Simulation summary

PBE0 predicts that KSb (space group P2₁/c) has a calculated E_gap of 1.83 eV. When it is measured, the band gap is 0.9 eV.
DFT-PBEsol predicts that ordered MgS₀.₂₅Se₀.₇₅ (space group Pm-3m) (uniaxial strain ε = -1.6% along [110]) has a calculated E_gap of 1.81 eV.
PBEsol+DMFT predicts that a freestanding sheet of ordered W₀.₅Mo₀.₅SSe (space group P2/m) (2-layer slab) has a calculated E_gap of 1.19 eV. Experimentally, W0.5Mo0.5SSe (alloy, P63/mmc) has an optical gap of 1.74 eV (nanostructure, UV-Vis absorbance).
DFT-r2SCAN gives CdScNpO6 (space group P-31c) a calculated E_gap of 1.23 eV.
HSE06+D3(BJ) predicts that TaPt2SSe5 (space group P3m1) (-0.8% biaxial strain in the (0001) plane) has a calculated E_gap of 0.00 eV.
TASK predicts that HfO2 (space group P42/nmc) (+1% uniaxial strain along [110]) has a calculated E_gap of 5.92 eV. Measurements on unstrained HfO2 (monoclinic, P21/c) find a band gap of 5.7 eV.
DFT-HSE06 gives Mo2BP (space group P63/mmc) a calculated E_gap of 0.00 eV.
DFT (LDA) predicts that Nb₄VC₂N₃ (space group P-6m2) has a calculated E_gap of 0.00 eV.
DFT-PBEsol gives monteponite (cadmium oxide) (at the lattice parameters of CaO) a calculated E_gap of 0.00 eV. When unstrained CdO (rocksalt, Fm-3m) is measured, the band gap is 0.84 eV (300 K, indirect).
DFT-HSE06 gives Bi₃AsS₃ (space group P2₁/m) a calculated E_gap of 0.85 eV.
PBEsol+SOC gives 1T-vanadium disulfide (space group P-3m1) a calculated E_gap of 0.00 eV.
DFT-r2SCAN predicts that BiZnO₃ (space group R3) has a calculated E_gap of 0.82 eV.
an optimally tuned hybrid with spin-orbit coupling predicts that ZnBeTe₂ (space group Pna2₁) has a calculated E_gap of 2.84 eV.
r2SCAN+rVV10 predicts that NSe₂ (space group P1) has a calculated E_gap of 1.15 eV.
HISS predicts that a (110)-oriented surface of ordered CdS₀.₇₅Se₀.₂₅ (space group Pmn2₁) (slab thickness = 10.9 Å) has a calculated E_gap of 2.92 eV.
HSE03+SOC predicts that C₄H₅N₃S (space group P-1) has a calculated E_gap of 4.67 eV.
DFT-HSE06 gives CaFePdGe₂ (space group I-4m2) (remark: not the ground state) a calculated E_gap of 0.00 eV.
PBEsol+DMFT predicts that CaMn₂Sn₂ (space group I4/mmm) (at the lattice parameters of BaMn₂Sn₂) has a calculated E_gap of 0.00 eV.
DFT-HSE06 predicts that SrLu₂F₈ (space group C2/m) has a calculated E_gap of 9.39 eV.
GW (G0W0@r2SCAN) predicts that germanium diselenide (space group Ibam) has a calculated E_gap of 2.35 eV. As measured, GeSe2 (amorphous) has an optical gap of 2.2 eV (optical absorption).
DFT-HSE06 gives Rh₂Pt₅Cu₂ (space group C2/m) a calculated E_gap of 0.00 eV.
DFT-HSE06 gives C₁₄H₁₂CdN₈S₂ (space group P-1) a calculated E_gap of 3.01 eV.
HISS gives the (100) surface of Mo5Ag (space group C2/m) (7.7 Å film) a calculated E_gap of 0.00 eV.
DFT-HSE06 predicts that ordered In₁.₅Ga₀.₅BAs₃ (space group P3m1) has a calculated E_gap of 0.00 eV.